Simulation summary

[r2SCAN+rVV10] NaBaSbSe3 (space group P21/c): average QTAIM atomic volume of Na = 10.6 Å3, average QTAIM atomic volume of Ba = 27.3 Å3, average QTAIM atomic volume of Sb = 27.5 Å3, average QTAIM atomic volume of Se = 38.4 Å3
[r2SCAN+U] LaCrIrO6 (space group #163), calculated at 300 K: a-axis κ_ph within one 100 nm crystallite = 3.7 W/m·K, b-axis lattice thermal conductivity of a single 100 nm grain = 3.7 W/m·K, c-axis lattice thermal conductivity of a single 100 nm grain = 3.1 W/m·K
[r2SCAN+rVV10] Hg2CdTe2S (space group #36), I(i): relaxation volume of one I interstitial = 40.4 Å3, Δμ_tot of the cell upon incorporation of a single I atom = 0.00 μB
[r2SCAN+rVV10] Ba7I2Cl12 (space group #174): E_hull = 2 meV atom⁻¹, E_coh = 4.54 eV per atom, mass per unit volume = 4.20 g/cm3, formation energy with SOC = -2.908 eV per atom
[DFT-r2SCAN] Cs2SnSe3 (space group #12): mean atomic volume = 41 Å³ per atom [measured: volume 41.20 Å³/atom (diffraction)]
[DFT-r2SCAN] Hf2Zr2Pt3Au (space group Pmm2): calculated E_gap = 0.0 eV
[DFT-r2SCAN] BaSrMgF6 (space group #163): mean atoms-in-molecules (AIM) charge on Ba = 1.75 e, mean atoms-in-molecules (AIM) charge on Sr = 1.71 e, mean atoms-in-molecules (AIM) charge on Mg = 1.79 e, mean atoms-in-molecules (AIM) charge on F = -0.87 e
[DFT-r2SCAN] ordered Hf0.5Zr0.5Ru (space group #225): Hf 5d contribution to N(E_F) in states per eV per Hf atom = 0.14, Zr 4d contribution to N(E_F) in states per eV per Zr atom = 0.16, Ru 4d contribution to N(E_F) in states per eV per Ru atom = 0.15
[r2SCAN+rVV10] W(100) (Pm-3n)/cubic Al(100): work of separation W_sep = 4.48 J/m2, shortest interfacial contact distance = 2.46 Å, work function difference (W minus Al) = 0.08 eV
[DFT-r2SCAN] Ta2NbW3C3 (space group P3m1): D(E) averaged from about 0.2 eV below to about 0.2 eV above E_F = 0.319 states/eV per atom
[Stillinger-Weber (force field)] Zn4Hg3Se3Te4 (space group R3m), +2% biaxial strain in the (0001) plane: mean atomic volume = 28 Å³ per atom
[DFT-r2SCAN] Sc3Co2Si3 (space group #63) (remark: metallic, and in good metals electrons carry most of the heat): bulk modulus divided by modulus of rigidity = 1.46, longitudinal sound velocity v_L = 7.32 km/s, shear wave velocity = 4.38 km/s, Debye sound velocity v_D = 4.85 km/s, Debye characteristic temperature = 578 K, amorphous limit of the lattice thermal conductivity = 1.4 W/m·K
[DFT-HSE06] Tl3NpSe3 (space group #11): calculated E_gap = 0.9 eV
[DFT-PBEsol] CoPdNi (space group #12), (100) surface plane, t_film = 21.3 Å: E_surf = 2.1 J/m2
[DFT-r2SCAN] LiTlIrF6 (space group #15): total magnetic moment per atom = 0.0 μ_B/atom
[DFT-r2SCAN] La7Zn3N2 (space group #65): mass per unit volume = 6.38 g/cm3
[r2SCAN+rVV10] cubic Pt(111)/orthorhombic TaB(010), lattice match 3: work of separation W_sep = 6.24 J/m2, shortest interfacial contact distance = 2.52 Å, work function difference (Pt minus TaB) = 1.43 eV
[DFT-r2SCAN] Sr2ScNi3As4 (space group #115): ε_2^inter(0.5 eV) = 47, ε_2^inter(0.75 eV) = 18, ε_2^inter(1 eV) = 12, ε_2^inter(1.25 eV) = 9.3, ε_2^inter(1.5 eV) = 9.0, ε_2^inter(2 eV) = 10
[r2SCAN+rVV10] Sc2GeSe4 (space group #227): calculated minimum direct energy gap = 0.94 eV
[r2SCAN+rVV10 with HSE06 band edges] tetragonal MgF2(110)/monoclinic SrGeO3(10-1) junction: E_v(MgF2) - E_v(SrGeO3) = -2.65 eV, E_c(MgF2) - E_c(SrGeO3) = 1.71 eV
[HSE06+D3] C10H2Cl2O2S2 (space group #15): calculated E_gap = 1.8 eV
[HSE06 + spin-orbit coupling] Na3AlP2 (space group #72), mobile electrons: thermopower S with 1e+18 carriers/cm³ at 300 K = -479 uV/K, thermopower S with 1e+19 carriers/cm³ at 300 K = -284 uV/K, thermopower S with 1e+20 carriers/cm³ at 300 K = -112 uV/K, thermopower S with 1e+21 carriers/cm³ at 300 K = -35 uV/K
[r2SCAN+U] La2MgCrO6 (space group #12) (remark: has imaginary modes): maximum imaginary frequency in the phonon spectrum (given as negative) = -57 cm^-1, upper limit of the phonon spectrum = 733 cm^-1
[DFT-r2SCAN] Tb2Au2In (space group #127): shear modulus = 33.5 GPa, Young's modulus E = 89.4 GPa, Poisson's ratio σ = 0.33, mass per unit volume = 11.7 g/cm3, K = 90.1 GPa, universal elastic anisotropy index = 0.45